Simulation summary

Ca2P2Zn (I4/mmm, tetragonal) by PBEsol+D3 (remark: without LO-TO splitting) => maximum zone-center phonon frequency (no LO-TO splitting) 429 cm⁻¹
rosiaite-type lead metaantimonate by DFT (PBEsol) (remark: without LO-TO splitting) => maximum zone-center phonon frequency (no LO-TO splitting) 640 cm⁻¹
CaAuSb (F-43m) by DFT (LDA) (remark: without LO-TO splitting) => maximum zone-center phonon frequency (no LO-TO splitting) 205 cm⁻¹
Ga5NaO12Ti2 (Pbam, orthorhombic) by DFT (r2SCAN) (remark: without LO-TO splitting) => maximum zone-center phonon frequency (no LO-TO splitting) 878 cm⁻¹
AsIn3P2 (Cc, monoclinic) by PET-OMat-S+D3(BJ) (machine-learned potential) (remark: without LO-TO splitting) => maximum zone-center phonon frequency (no LO-TO splitting) 326 cm⁻¹
Li2O6SbTa (R3, rhombohedral), at a pressure of 3 GPa by DFT (PBE) (remark: without LO-TO splitting) => maximum zone-center phonon frequency (no LO-TO splitting) 836 cm⁻¹
silver chromium disulfide (AgCrS2) (R3m, rhombohedral) by DFT (r2SCAN) (remark: without LO-TO splitting) => maximum zone-center phonon frequency (no LO-TO splitting) 385 cm⁻¹
Al2As2La (P-3m1, trigonal) by PET-OMat-S (machine-learned potential) (remark: without LO-TO splitting) => maximum zone-center phonon frequency (no LO-TO splitting) 287 cm⁻¹
RhSSb (P2_13, cubic) by DFT (r2SCAN) (remark: without LO-TO splitting) => maximum zone-center phonon frequency (no LO-TO splitting) 345 cm⁻¹
BSc3Tl (Pm-3m, cubic) by DFT (PBEsol) (remark: without LO-TO splitting) => maximum zone-center phonon frequency (no LO-TO splitting) 463 cm⁻¹
Al2CuTi (P4/mmm, tetragonal) by DFT (PBEsol) (remark: without LO-TO splitting) => maximum zone-center phonon frequency (no LO-TO splitting) 297 cm⁻¹
Ge2LaMg2 (P-3m1, trigonal) by MACE-MPA-0 (machine-learned potential) (remark: without LO-TO splitting) => maximum zone-center phonon frequency (no LO-TO splitting) 203 cm⁻¹
alpha-lithium aluminate (R-3m, rhombohedral), -3% uniaxial strain parallel to [0001] by DFT (PBEsol) (remark: without LO-TO splitting) => maximum zone-center phonon frequency (no LO-TO splitting) 718 cm⁻¹
niobium phosphide (NbP) (P-6m2, hexagonal), (10-10) plane strained biaxially by -2.25% by DFT (LDA) (remark: without LO-TO splitting) => maximum zone-center phonon frequency (no LO-TO splitting) 398 cm⁻¹; vs measured: unstrained NbP (I41md): highest zone-centre phonon = 391 cm⁻¹ (single crystal, Raman at room temperature)
dibarium nitride (Ba2N) (R-3m, rhombohedral), (0001) plane strained biaxially by +2% by SevenNet-l3i5 (machine-learned potential) (remark: without LO-TO splitting) => maximum zone-center phonon frequency (no LO-TO splitting) 187 cm⁻¹
sphalerite zinc selenide, at a pressure of 1 GPa by DFT (PBE) (remark: without LO-TO splitting) => maximum zone-center phonon frequency (no LO-TO splitting) 201 cm⁻¹; vs measured: ZnSe (zincblende, F-43m) at ambient pressure: highest zone-centre phonon = 207 cm⁻¹ (Raman scattering)